Simulation summary

formula	space group	case	experiment	functional	result
cubic ZrC	-	-	-	RPBE	density of electronic states g(E) within roughly 0.4 eV on either side of the Fermi level 0.166 states/eV per atom; direction-averaged Drude plasma frequency 3.133 eV; ρ × λ (directional average) 32.35 10⁻¹⁶ Ω m²
LiFe2F6	C2	-	-	r2SCAN+U	theoretical density 3.78 g cm⁻³; E_hull (compound itself excluded from the hull) 37 meV atom⁻¹
FeF3	Cmcm	-	FeF3 (Fd-3m): ordered moment 3.32 μB (for Fe, by neutron scattering); FeF3 (R-3c): saturation magnetisation 0.004 T (300 K, weak ferromagnetic moment)	r2SCAN+U	site magnetic moment (max.) 4.08 μB; volume magnetization μ0M 0.00 T; energy of the lowest non-ferromagnetic order relative to the ferromagnetic state -152 meV per magnetic atom
WSiC2	P3m1	-	-	PET-OMAD-S (machine-learned potential)	lowest zone-center optical phonon frequency (negative if imaginary) 120.3 cm⁻¹
A-La2O3	-	at a pressure of 7.5 GPa	La2O3 (Ia-3) at ambient pressure: volume 18.62 Å³/atom (diffraction)	PBEsol	volume 15.0 A^3/atom
TiMoB2O8	I-4m2	-	-	r2SCAN	static dielectric constant ε0 20.1
MgH2P2O5	Pm	-	-	PBE	theoretical density 1.25 g cm⁻³; E_hull (compound itself excluded from the hull) 23 meV atom⁻¹; crystal binding energy relative to isolated atoms 4.69 eV atom⁻¹
BaZnPH	P4/nmm	-	-	GW (G₀W₀@HSE06)	calculated VBM–CBM gap 1.58 eV
B2 MgAg	-	-	C44 48 GPa (B2, single crystal, 298 K)	PBEsol	c44 56.09 GPa; Hill-averaged Poisson ratio 0.310; vL (polycrystal) 4.316 km s⁻¹; S-wave velocity of the polycrystalline material 2.265 km s⁻¹; ΘD (elastic) 289.6 K
Ti2MoRu	P4/mmm	-	-	PBEsol	a-axis length 3.071 Å; unit-cell edge length c 6.235 Å; theoretical density 8.267 g cm⁻³; mean NN distance 2.662 Å
stibioclaudetite (SbAsO3)	-	-	-	r2SCAN+D4	theoretical density 5.05 g cm⁻³; E_hull (compound itself excluded from the hull) -17 meV atom⁻¹
K2NbO3(OH)	Cm	gap: HSE06, wavelength: 589, thickness: 500	-	r2SCAN with independent particles and HSE06's gap	polarization-dependent absorption edge shift 1.31 eV; linear absorption coefficient at a wavelength of 589 nm 0.00 per μm; high-frequency dielectric constant ε∞ in the independent-particle approximation 3.58; reciprocal dispersive power 25.8
Lu6PtCl10	P-1	-	-	r2SCAN+rVV10 with independent particles and HSE06's gap	high-frequency dielectric constant ε∞ in the independent-particle approximation 5.82; polarization-dependent absorption edge shift 0.15 eV; theoretical maximum solar cell efficiency for a film 30 nm thick 14.0 %; linear absorption coefficient at a wavelength of 589 nm 22.08 per μm
TiN	-	at a pressure of 6 GPa	TiN (Fm-3m) at ambient pressure: volume 9.49 Å³/atom (diffraction)	r2SCAN	volume 9.3 A^3/atom
Ti3Nb2N5	Immm	+2% biaxial strain in (001), no Poisson relaxation	-	PBE	density of electronic states g(E) within roughly 0.2 eV on either side of the Fermi level 0.489 states/eV per atom
Al2SiCN2	P6_3mc	-	-	r2SCANh	total magnetic moment per atom 0.00 μB/atom